First-principles data

Formula & Space group & Case & Functional & Remark & Result \\
\hline
NbMo8 & I4/mmm & - & DFT-r2SCAN & - & 450 nm reflectance 59 %; 550 nm reflectance 58 %; 633 nm reflectance 61 %; 650 nm reflectance 62 % \\
KN3O4 & P21/c & - & DFT-r2SCAN & - & elastic stiffness C46 -0.3 GPa \\
CaBiO2Cl & P2_1/m & at a temperature of 300 K & DFT-r2SCAN & - & median free path ℓ of the phonons that carry heat 17 nm; median velocity of the phonons responsible for heat conduction 2.0 km s⁻¹; median relaxation time τ of the heat carriers 8.8 ps \\
Ti8N7 & P4_332 & - & DFT-r2SCAN & - & bulk elastic modulus 254 GPa \\
YZn4Ag & F-43m & keeping the YPd4Ag lattice & WC & - & density of states N(E) averaged over approximately E_F ± 0.2 eV 0.521 states/eV per atom \\
InPuBr4 & C2/c & - & r²SCAN+rVV10 & - & Pu atomic magnetic moment μ(Pu) 4.79 Bohr magnetons \\
Pd3Lu on amorphous SiO2 & - & - & DFT-r2SCAN & a learned potential made the glass & effective workfunction Φ_eff 4.14 eV; vacuum work function of the electrode cleaved from the insulator 3.95 eV; work of separation with slabs frozen at the interface geometry 0.984 J m⁻² \\
RbTl2IF2 & P2_1/m & - & r²SCAN+rVV10 & - & shortest Tl–F distance 2.41 angstrom; shortest Rb–F distance 2.72 angstrom; shortest Tl–I distance 3.33 angstrom \\
non-crystalline Sn7Sb55Se38 & - & - & r²SCAN+rVV10 & a learned potential made the glass & specific mass 5.74 g cm⁻³ \\
CePd2Si2 & I4/mmm & - & DFT-r2SCAN & - & wavelength at the reflectance minimum 420 nm; reflectivity at the dip 31 % \\
VPN3 & Amm2 & - & DFT-r2SCAN & - & imaginary part of the interband dielectric function at 0.5 eV 3.7; imaginary part of the interband dielectric function at 0.75 eV 2.5; imaginary part of the interband dielectric function at 1 eV 2.7; imaginary part of the interband dielectric function at 1.25 eV 2.2; imaginary part of the interband dielectric function at 1.5 eV 4.3; imaginary part of the interband dielectric function at 2 eV 5.4 \\
La3Sn5 & Cmcm & neutral V_Sn center, 8f (0, 0.18, 0.55), under tin-rich growth conditions & DFT-r2SCAN & - & ΔE_f without atomic relaxation 0.77 eV \\
C7H13Cl2N3O2 & P2_1 & - & DFT-HSE06 & - & calculated minimum direct band gap 5.64 eV; calculated band gap with SOC 5.61 eV \\
GaN & - & valence-band holes & r²SCAN + SOC & - & largest ratio of power factor to scattering time at room temperature 13 ×10¹⁰ W/(m K² s); largest ratio of power factor to scattering time at 600 K 38 ×10¹⁰ W/(m K² s); largest ratio of power factor to scattering time at 900 K 66 ×10¹⁰ W/(m K² s) \\
F-43m BeTe (100) covered by Fd-3m Pd13Te3 (100) & - & - & r²SCAN+rVV10 & - & shortest interatomic distance across the interface 2.17 angstrom; interface dipole (ID) -0.246 eV \\
I4/mmm In(001) on Pnma YCuS2(100) & - & - & r²SCAN+rVV10 & this method failed a lab check: work of separation & work of separation W_sep 0.45 J m⁻² \\
Sc2AgC & R-3m & - & DFT-r2SCAN & - & 450 nm reflectance 40 %; 550 nm reflectance 47 %; 633 nm reflectance 48 %; 650 nm reflectance 48 % \\
VO(AsO4) & Pnma & - & DFT-r2SCAN & - & average net Bader charge per V atom 2.36 e; average net Bader charge per As atom 2.90 e; average net Bader charge per O atom -1.05 e \\
Ba4In2N & I4_1/amd & - & DFT-r2SCAN & - & partial DOS of Ba 5d states at E_F per eV and Ba atom 0.44; partial DOS of In 5s states at E_F per eV and In atom 0.012; partial DOS of In 5p states at E_F per eV and In atom 0.86; partial DOS of N 2p states at E_F per eV and N atom 0.11 \\
B3 BeTe & - & V_Be center & r²SCAN with HSE06 band edges & further charges may be stable & (−/2−) thermodynamic transition level above the valence band edge 1.25 eV; (−/2−) thermodynamic transition level below the conduction band edge 1.45 eV \\
Ca2GeO4 & Fddd & - & DFT-r2SCAN & - & elastic stiffness C11 174 GPa; elastic stiffness C12 52.8 GPa; elastic stiffness C13 73.7 GPa; elastic stiffness C22 176 GPa; elastic stiffness C23 45.3 GPa; elastic stiffness C33 224 GPa \\
Sc2TiP3 & C2/m & - & DFT-r2SCAN & - & bulk elastic modulus 115 GPa \\
ScOI & C2/m & (100)-plane biaxial strain: -1% & rVV10 & - & reciprocal of the direction-averaged inverse hole effective mass 0.692 m0; strain energy E_s 2.139 meV per atom; mean in-plane stress σ_∥ (positive = tensile) -1.539 GPa \\
non-crystalline Si42.86N57.14 (at.%) & - & Ni_i center & DFT-HSE06 & this method failed its lab check in oxides; a learned potential made the glass & σ of ε(+2/+1) − E_VBM over sites 0.37 eV; σ of ε(+1/0) − E_VBM over sites 0.28 eV \\
Sr2Sc2O5 & C2/m & pH: 7 & a Pourbaix diagram (r²SCAN, with tabulated energies of ions and oxides) & - & Pourbaix decomposition energy at pH 7 and 1.23 V 0.50 eV/atom; mole fraction of constituent elements other than O and H leached or evolved as gas at 1.23 V, pH 7 50 %; volume ratio of oxygen-containing solid products to the parent phase at pH 7 and 1.23 V 0.4 \\
Sr2ScTaS6 & P21/c & - & HSE06 + SOC & - & undoped electrical conductivity over relaxation time along the best-conducting direction at 900 K 0.00045 ×10¹⁸ per Ω m s; second-highest principal conductivity over scattering time at 900 K without doping 0.00035 ×10¹⁸ per Ω m s; undoped σ/τ along the least conducting axis at 900 K 0.00032 ×10¹⁸ per Ω m s \\
Li4Pa3PuS8 & R-3m & - & DFT-r2SCAN & - & 3p-projected electron count per S site in the occupied bands 4.6; occupied S 3p band centre relative to the VBM -4.11 eV \\
SrLa3V4O16 & P-4m2 & - & DFT-r2SCAN & - & saturation magnetic polarisation J_s 0.032 T; Fermi-level spin polarization -94 % \\
NiCoMoS4 & P1 & - & r²SCAN+rVV10 & - & volume 15.9 Å³ per atom \\
NiCu3 & Cmmm & - & DFT-r2SCAN & - & unscreened Drude plasma energy 7.03 eV; minimum Drude plasma frequency over polarization directions 6.55 eV; negative of the ratio of the real to the imaginary part of the permittivity at 633 nm 0.86; fraction of incident sunlight absorbed by an opaque specimen 26 %; fraction of daylight transmitted by a 10-nm-thick film 29 %; hyperbolic spectral bandwidth Δ(ħω) 0.00 eV \\
MgP3O9 & Cc & - & DFT-r2SCAN & - & shear modulus G 33.0 GPa; Young's modulus (Y) 77.0 GPa; Poisson's ratio σ 0.17; volumetric mass density 2.63 g cm⁻³; inverse volume compressibility 36.1 GPa; A^U 0.73 \\
KNaS2 & P-62m & - & r²SCAN+rVV10 shifted to the HSE06 gap & - & calculated energy difference ΔE (absorption onset minus band gap) 2.06 eV; energy at which direct absorption first reaches 10 per micrometre 5.19 eV; 589 nm absorption coefficient due to k-conserving transitions 0.00 per μm; ideal solar cell efficiency η (thickness L = 0.5 μm, direct absorption) 1.7 % \\